| crystal | symmetry | case | theory | cell volume per atom [Å³/atom] | experiment |
|---|---|---|---|---|---|
| NaInGe2O6 | C2/c, #15 | - | DFT-r2SCAN | 12.6 | volume 12.54 Å³/atom (293 K, diffraction) |
| Mg5PdPt4 | P4/mmm, #123 | - | DFT-r2SCAN | 15.5 | - |
| Ti2Ir2Zn | P4/mbm, #127 | - | MACE-MPA-0 (machine-learned potential) | 15.7 | - |
| Ca4YTe5 | I4/mmm, #139 | - | r2SCAN+rVV10 | 31.1 | - |
| GeSb4S7 | P-3m1 | - | vdW-DF3-opt1 | 23.2 | - |
| TaPtS5 | Cmcm, #63 | - | r2SCAN+rVV10 | 19.7 | - |
| GaAlBP3 | Imm2 | - | DFT-PBEsol | 17.1 | - |
| Ba2AgAu2 | Immm, #71 | - | DFT-r2SCAN | 29.9 | - |
| Zr2FeGe2 | C2/m, #12 | - | DFT-r2SCAN | 17.3 | - |
| InAl3P2SbAs | Cm | +1% biaxial strain in the (100) plane | DFT-PBEsol | 24.5 | - |
| Na3LiCl3Br | P4/mmm, #123 | - | DFT-r2SCAN | 22.0 | - |
| Nb6ZnIn | Cmmm, #65 | - | DFT-r2SCAN | 17.9 | - |
| LaHg2Bi | P4/mmm | - | DFT-PBEsol | 26.8 | - |
| Y5SiSe4 | I4/m, #87 | - | DFT-r2SCAN | 24.2 | - |
| Ta3SnB | Cmcm, #63 | - | DFT-r2SCAN | 16.2 | - |
| V2SiC | P63/mmc | - | DFT-r2SCAN | 11.2 | - |
| RbNaPu2Cl8 | P2/m | - | r2SCAN+rVV10 | 30.7 | - |
| La3Ni3Bi | P63/m, #176 | - | DFT-r2SCAN | 24.8 | - |
| V0.75Sc0.25B2 | P6/mmm, #191 | chemically disordered alloy | DFT-r2SCAN | 8.2 | - |
| tungsten triselenide | Im-3, #204 | - | r2SCAN+rVV10+SOC | 22.1 | - |
| ruthenium(III) bromide | P63/mcm, #193 | - | r2SCAN+rVV10 | 26.0 | volume 26.69 Å³/atom (293 K, diffraction) |
| ordered NbW0.5Mo0.5 | P4mm, #99 | - | SCAN | 16.5 | - |
| PbSi2CGe2 | P3m1, #156 | (11-20) in-plane biaxial strain of +3% | HISS | 20.8 | - |
| Ti3AlC | Pm-3m, #221 | - | DFT (LDA) | 13.9 | - |